Computed values

MnSn5Se6 (C2/m) by r²SCAN+rVV10 → shear modulus μ 27.2 GPa, E 69.4 GPa, Poisson's ratio (μ) 0.28, calculated density 6.01 g/cc, bulk modulus B 51.8 GPa, universal anisotropy index A^U 2.6
ordered Hg0.5Cd0.5Te (30-1) (Cm), top layer a half-occupied layer of HgCdTe2, then HgCdTe2, from the bulk band edges by r²SCAN+rVV10 → surface electron affinity χ 5.05 eV
Cu6PS5Br (R3c) by HSE06 hybrid DFT → calculated bandgap energy 1.96 eV [experiment: Cu6PS5Br (F-43m): band gap = 2.2 eV (powder, UV-vis-NIR diffuse reflectance)]
Cs3LaPu2S6 (C2/m) by r²SCAN+rVV10 shifted to the HSE06 gap → calculated absorption onset energy minus bandgap 0.60 eV, absorption threshold for vertical transitions at α = 10 μm⁻¹ 3.76 eV, 589 nm absorption coefficient due to k-conserving transitions 0.00 per μm, ideal PCE at 0.5 μm absorber thickness (direct transitions only) 8.1 %